(1 1 0)-oriented Nd3ReO7 surface (space group Cmcm), outermost layer O, subsurface O and Nd, from the bulk band edges; r2SCAN (remark: 4f levels left out); surface electron affinity: 2.21 eV
TlRbSn2O3 (space group R-3m); rSCAN (remark: doubtful: it includes the strain energy of another functional's geometry); formation energy: -1.30 eV per atom
Ba6TeSe2S3 (space group C2/m), 300 K; r2SCAN+rVV10; frequency below which heat is carried (50%): 37 cm-1; frequency below which heat is carried (90%): 80 cm-1
AgBiZnO4 (space group Imma), holes; HSE06+SOC; Seebeck coefficient at 300 K (doping 1e+18 per cm³): 722 μV/K; Seebeck coefficient at 300 K (doping 1e+19 per cm³): 566 μV/K; Seebeck coefficient at 300 K (doping 1e+20 per cm³): 369 μV/K; Seebeck coefficient at 300 K (doping 1e+21 per cm³): 176 μV/K
TlPuSbO6 (space group Cm); r2SCAN shifted to the HSE06 gap; computed onset above band gap: 0.25 eV; onset of direct absorption at 10 per μm: 3.49 eV; direct absorption at 589 nm: 0.00 per μm; efficiency of an ideal solar cell 0.5 μm thick by direct absorption: 13.3 %
CrGeOS (space group Amm2); r2SCAN+rVV10; quadrupole coupling size (Ge): 68.5 MHz; highest NQR line (Ge): 11.4 MHz; field gradient Vzz (O): -3.89 ×10²¹ V/m²; field gradient's asymmetry (O): 0.14; quadrupole coupling size (O): 2.41 MHz; highest NQR line (O): 0.719 MHz
Ca2N2Cl (space group C2/c); PET-MAD-S 1.6 (machine-learned potential); formation energy: -1.40 eV per atom
Rb2GeS3 (space group C2/m), holes; HSE06+SOC; highest power factor over relaxation time (300 K): 8.5 ×10¹⁰ W/(m K² s); highest power factor over relaxation time (600 K): 13 ×10¹⁰ W/(m K² s); highest power factor over relaxation time (900 K): 15 ×10¹⁰ W/(m K² s)
Ca5Zn (space group P4/mmm); r2SCAN; resistivity times mean free path along worst axis: 17.6 ×10⁻¹⁶ Ω m²
Ni3Sn4(100)/AlN(10-10); r2SCAN+rVV10 with HSE06 band edges (remark: this method failed a lab check: a barrier's change between two metals on one substrate); electron barrier: 3.08 eV; hole barrier: 2.56 eV
orthorhombic perovskite SrPbO3, geometry: r2SCAN; G0W0 from HSE06; computed band gap: 1.78 eV; vs measured: band gap = 1.76 eV (optical)
AgCuSn2Se4 (space group Fmm2); r2SCAN+rVV10; reflectance (450 nm): 28 %; reflectance (550 nm): 35 %; reflectance (633 nm): 35 %; reflectance (650 nm): 36 %